First-principles data

| Crystal | Space group | System | Theory | Remark | Result | measured |
|---|---|---|---|---|---|---|
| MoYSbO₇ | P1̄, #2 | - | r2SCAN+rVV10 | - | crystallographic density Dx 5.80 g cm⁻³; decomposition energy (negative if stable) -9 meV atom⁻¹; cohesive energy (E_coh) 5.77 eV atom⁻¹ | - |
| Ba₆SrZrB₆O₁₈ | R3̄, #148 | Al_Zr center | r2SCAN with HSE06 band edges | further charges may be stable | PL band width W(300 K) for electron capture by the 0 state 0.77 eV | - |
| 2H-MoS₂ | P6₃/mmc, #194 | nearest-neighbor Cl_S–Se_S pair | HSE | - | complex binding energy (isolated defects minus complex) for EF at the VBM 0.00 eV; complex binding energy (isolated defects minus complex) for EF at midgap 0.00 eV | - |
| RhIrFe₂Ti₄ | P4/mmm, #123 | - | PBEsol+DMFT | - | highest long-lived on-site d-electron moment in the paramagnetic (PM) phase 0.780 Bohr magnetons; maximum instantaneous local moment of a d shell 1.840 Bohr magnetons; ratio of the quasiparticle effective mass to the band mass 1.683 | - |
| CuNi₂Co | P4/mmm, #123 | - | r²SCAN | - | logarithmic volume derivative of the magnetic moment 0.72; bulk modulus B 199 GPa | - |
| TlCoSi | P2₁/m, #11 | - | LDA | - | volume per atom 15.9 Å3/atom | - |
| H₂V₂O₅ | C2/m, #12 | - | r²SCAN | - | lattice parameter a 11.98 Å; unit cell dimension b 2.877 Å; length of lattice vector c 4.839 Å; crystallographic density Dx 3.674 g cm⁻³; mean NN distance 1.383 Å; lattice parameter β (conventional cell) 94.75 degrees | H2V2O5 (C2/m): a = 12.208, b = 2.997, c = 4.84 Å (nanostructure, powder X-ray diffraction, on the paper's own axes) |
| Ta₂SrO₆ | P4/mmm, #123 | temp. 300 K | r²SCAN | - | 50% thermal conductivity accumulation frequency 102 cm-1; 90% thermal conductivity accumulation frequency 297 cm-1 | - |